With DFT-r2SCAN, we obtain for the (20-3) surface plane of Sn5Cu2Pt3Hf3Sc2 [C2] a specific surface energy of 1.83 J/m2.
With DFT-r2SCAN, we obtain for HfB12 [Fm-3m] a maximum phonon energy of 140 meV.
Calculations on the (11-20) surface of SrGaSi [P-6m2] (4.2 Å film) with DFT-HSE06 yield a workfunction of 3.50 eV.
Calculations on GaNa3SiO5 [Pna2_1] with derived from HSE06, and from the study of self-trapping (r2SCAN, with the carrier's self-interaction removed), with any spin-orbit correction yield a computed separation of the self-trapped hole level from the CBM (any SOC correction included in the gap) of 2.47 eV.
With r2SCAN with HSE06 band edges, we obtain for N on O's site in Na5Pr4Si4O16F [I-4] (site 8g at 0.05 0.18 0.22) (remark: 4f levels left out) a trap level Et − Ev (0/+) of 1.47 eV, a donor ionization energy (0/+) of 4.77 eV, an acceptor ionization energy (-/0) of 2.59 eV and a trap depth Ec − Et (-/0) of 3.65 eV.
Calculations on the Mo_i defect in Mo3Lu2O12 [Pbcn] (in the growth that favours it most) with r2SCAN with HSE06 band edges yield a defect formation energy of the +6 charge state for EF at the valence band edge of -9.20 eV, a defect formation energy of the +5 charge state for EF at the valence band edge of -9.22 eV, a defect formation energy of the +2 charge state for EF at the valence band edge of -3.26 eV, a defect formation energy of the +1 charge state for EF at the valence band edge of 0.34 eV and a defect formation energy of the 0 charge state for EF at the valence band edge of 5.10 eV.
Calculations on C10H12N4OS [P-1] with r2SCAN+rVV10 shifted to the HSE06 gap yield a refractive index (589 nm, 28° from c) of 1.57, a refractive index n at 33° from [100] (λ = 589 nm) of 1.89 and a refractive index at 589 nm in a direction 54° from the b axis of 2.04.
Calculations on Zn5Se4Te [P3m1] with Stillinger-Weber (force field) yield a GH of 31.45 GPa, a Hill Young's modulus EH of 82.71 GPa, an elastic stiffness coefficient c11 of 137.1 GPa, an elastic stiffness coefficient c12 of 62.53 GPa, an elastic stiffness coefficient c13 of 44.98 GPa and an elastic stiffness coefficient c33 of 102.9 GPa.
With r2SCAN+rVV10, we obtain for C12H10BiCl3N2 [P-1] a distance to the convex hull of 211 meV atom⁻¹, an E_coh per atom of 4.89 eV per atom, a ρ_calc of 2.45 g/cm^3 and an E_form (SOC) of -0.157 eV per atom.
Calculations on Sn2Cu4Ba [I4/mcm] with DFT-r2SCAN (remark: metallic, and in good metals electrons carry most of the heat) yield a bulk modulus divided by modulus of rigidity of 2.16, a speed of sound (longitudinal) of 4.04 km/s, a S-wave velocity VS of 2.16 km/s, an average speed of sound of 2.42 km/s, a Debye temperature TD of 268 K and a κL,min of 0.65 W m⁻¹ K⁻¹.
Calculations on In3Ag3Ba [Pmmn] with DFT-r2SCAN yield a number of electrons in occupied 5p states per In atom of 2.4 and a normalized first moment of the occupied In 5p projected density of states about EF of -2.54 eV.
With DFT-r2SCAN, we obtain for Hf9InSn2 [P4/mmm] a computed VBM–CBM gap of 0.00 eV.
Calculations on the 121Sb Mössbauer spectrum of Ta3SbS8 [P63mc] with DFT-r2SCAN yield a Sb isomer shift δ (vs. InSb) of -6.71 mm/s, an eQV_zz(Sb) of 1.40 mm/s, an electric field gradient Vzz at Sb of -3.20 ×10²¹ V/m² and a ηQ(Sb) of 0.00.
Calculations on a film with its surfaces parallel to the (110) planes of MnMoV2 (about 8 Å thick, with Fe for the outermost Mn) with optB86b-vdW yield a density of states within about 0.2 eV of the Fermi energy of 1.056 states/eV per atom, a spin polarization near the Fermi level of -1.75 % and a largest on-site spin moment of 0.781 μB.
Calculations on rocksalt CaPo with r2SCAN+rVV10 and r2SCAN yield an effective longitudinal optical phonon frequency of 25 meV.
With DFT-HSE06, we obtain for the W_La defect in W2La2O9 [P-1] (site 2i at 0.12 0.41 0.27) a trap level Et − Ev (2+/3+) of 3.15 eV, a trap depth Ec − Et (2+/3+) of 1.34 eV, a trap level Et − Ev (2-/-) of 3.96 eV and a trap depth Ec − Et (2-/-) of 0.53 eV.
With PET-OMAD-S+D3(BJ) (machine-learned potential), we obtain for Ca2SrNSb [P4/mmm] a compression modulus of 61 GPa.
Calculations on Ni6Cu3Ga2Si [I4/mmm] with DFT-r2SCAN yield a computed VBM–CBM gap of 0.00 eV.
With DFT-r2SCAN, we obtain for Pd3Ag2As2 [C2/m] an imaginary part of the interband dielectric function at 3 eV of 10 and an imaginary part of the interband dielectric function at 5 eV of 7.1.
With DFT-r2SCAN, we obtain for the Ag_i defect in glassy aluminum-nitrogen (50 at.% Al and 50 at.% N) (mean over sites) (remark: the same calculation in HSE06 failed its lab check in oxides; a learned potential made the glass) a trap level Et − Ev (+/2+) of -0.30 eV, a trap level Et − Ev (0/+) of 2.24 eV, an acceptor ionization energy (-/0) of 2.20 eV and a trap level Et − Ev (-/+) of 2.22 eV.
With DFT-PBEsol, we obtain for LaKSi2O6 [Fm-3m] a minimum optical phonon frequency ω_min at the Γ point (imaginary modes negative) of 188.4 cm^-1, a relative permittivity εr (electronic contribution, averaged over directions) of 4.346, an orientation-averaged phonon thermal conductivity at room temperature of 11.56 W m⁻¹ K⁻¹, a mean phonon thermal conductivity κph at room temperature, excluding phonon-isotope scattering of 11.62 W m⁻¹ K⁻¹, a zero-frequency electronic refractive index (directional average) of 2.085 and a Δn (ne − no) of 0.000.
Calculations on Co2CaO4 [Pnma] (temperature: 300, grain: 20, mass of: Co, mass: 27.0) with Boltzmann equation in the hybrid HSE06, with Co's mass set to 27 yield a coherence fraction κC/κL at room temperature (HSE06 phonon BTE, one element's mass changed) of 2.00 %, a relative contribution of four-phonon processes to the scattering of heat-carrying modes at room temperature, from the HSE06 Boltzmann transport equation with the atomic mass of one element modified of 4.0 %, a phonon mean free path at 50% cumulative lattice thermal conductivity at room temperature (BTE, HSE06, one element's mass changed) of 42.9 nm, an a-axis phonon thermal conductivity κph at room temperature from HSE06 Boltzmann transport with one element's mass artificially changed of 19.61 W m⁻¹ K⁻¹, a HSE06 phonon thermal conductivity in the b direction at room temperature from Boltzmann transport theory with one element's mass artificially altered of 57.15 W m⁻¹ K⁻¹ and a κph parallel to c at room temperature from the Peierls–Boltzmann equation at the HSE06 level, with one element assigned a different mass of 19.56 W m⁻¹ K⁻¹.
Calculations on Zn4NbTi [Pmmm] with DFT-r2SCAN yield an electric field gradient Vzz at Ti of -7.68 ×10²¹ V/m², a ηQ(Ti) of 0.13, a modulus of the titanium nuclear quadrupole coupling e²Qq/h of 45.8 MHz, a highest-frequency Ti NQR line of 9.81 MHz, an electric field gradient Vzz at Nb of -19.5 ×10²¹ V/m² and a ηQ(Nb) of 0.08.
With r2SCAN+rVV10 shifted to the HSE06 gap, we obtain for RbTbS2 [R-3m] a refractive index extrapolated to infinite wavelength of 2.15, an electronic dielectric constant of 4.62, a real refractive index (589 nm) of 2.24, a birefringence in the long-wavelength limit of 0.088, a birefringence at 589 nm of 0.111 and an Abbe number (νd) of 16.
With DFT-r2SCAN, we obtain for TiMg4N4 [P-1] (at 300 K) a κph ∥ a of 13 W m⁻¹ K⁻¹, a LTC along the b-axis of 13 W m⁻¹ K⁻¹ and a lattice thermal conductivity κl in the c direction of 12 W m⁻¹ K⁻¹.
Calculations on TlCs2HCl6 [I4mm] with DFT-HSE06 yield a computed smallest valence-to-conduction band separation at the same k-point of 3.37 eV, a computed band gap including spin-orbit coupling of 3.22 eV and a computed minimum vertical band gap in the presence of SOC of 3.37 eV.
Calculations on glassy silicon-carbon-nitrogen (46 at.% Si, 20 at.% C and 34 at.% N, ρ = 2.736 g/cm³) with r2SCAN+rVV10 (remark: a learned potential made the glass) yield an elastic modulus of 248 GPa, a mean bond length ⟨d⟩ of 1.844 Å, a per-atom formation energy of -0.528 eV per atom and a pressure P of -11 GPa.
With r2SCAN+SOC, we obtain for AlGaIn2Sb4 [I-4] an electron band mass of 0.03 m₀.
Calculations on Ga8SbAs7 [F-43m] with DFT-HSE06 yield a net magnetic moment μ of 0.00 Bohr magnetons per atom.
Calculations on La2PN4 [Pnma] with DFT-r2SCAN yield a d ln μ/d ln V of the magnetic moment μ of 0.52 and a B of 111 GPa.
Calculations on Lu2S3 [R-3m] (+2% biaxial strain in the (0001) plane) with r2SCAN+D3(BJ) yield a computed VBM–CBM gap of 2.54 eV. When unstrained Lu2S3 (R-3c) is measured, the band gap is 3.44 eV (295 K, optical absorption edge).
With r2SCAN with HSE06 band edges, we obtain for the S_P defect in SrLi4P2 [R-3m] (in the growth that favours it most) a formation energy ΔEf with the Fermi level at the center of the bandgap of -0.12 eV.